Formula, Symmetry, Functional, Remark, Bulk modulus B_0 [GPa], experimental value
ZnIn2Se4, I-4, r²SCAN, -, 35, -
triclinic C₁₀H₂₄GaN₃, "P1̄, triclinic", r2SCAN+rVV10, -, 11, -
rhombohedral KBrO₃, "R3m, rhombohedral", r²SCAN, -, 22, "bulk modulus = 18.8 GPa (powder, high-pressure X-ray diffraction)"
orthorhombic Zr₂Si₃, "Fdd2, orthorhombic", PBEsol, -, 142, -
rhombohedral Sc₄RuPd₂Zn, "R3̄m, rhombohedral", r²SCAN, -, 115, -
monoclinic La₄N₂Se₃, "C2/m, monoclinic", r2SCAN+rVV10, -, 51, -
monoclinic AgCuReCl₆, "P2₁, monoclinic", r2SCAN+rVV10, -, 30, -
tetragonal Zr₃VCN₃, "P4/mmm, tetragonal", PBEsol, not the ground state, 259, -
quaternary Heusler MnCoRhSn, "F4̄3m, cubic", r²SCAN, -, 168, -
tetragonal CoRh₅Ir₂, "I4/mmm, tetragonal", r²SCAN, -, 286, -
rhombohedral Pb₈Zn(BO₃)₆, "R3̄, rhombohedral", r²SCAN, -, 48, -
cubic PtSnSi, "F4̄3m, cubic", r²SCAN, -, 127, -
cubic Ti₅Mo₃, "Im3̄m, cubic", MACE-MPA-0 (machine-learned potential), -, 106, -
UCo2Si2, I4/mmm, r²SCAN, -, 154, -
In3Al3P2As4, P3m1, MACE-MPA-0 (machine-learned potential), -, 68, -
orthorhombic CuSbSe, "Pnma, orthorhombic", PET-OMAD-S (machine-learned potential), -, 56, -
tetragonal LiLuF₄, "I4₁/a, tetragonal", revPBE+D3, -, 82, "bulk modulus = 85 GPa (scheelite, 298 K, Birch-Murnaghan fit, synchrotron powder XRD)"
orthorhombic Cd₂Zn₂S₃Se, "Fmm2, orthorhombic", PET-OMat-S (machine-learned potential), -, 57, -
FePd12In3, P4/mmm, r²SCAN, -, 165, -
tetragonal VRuGa, "I4mm, tetragonal", PBEsol, -, 214, -
tetragonal MoCrB₂, "I4₁md, tetragonal", r²SCAN, -, 264, -
BaPd2Ge, Pmmn, r²SCAN, -, 60, -
Pt5Ag3, Amm2, EAM (force field), -, 203, -
Ca2OsH6, Fm-3m, r²SCAN, -, 63, -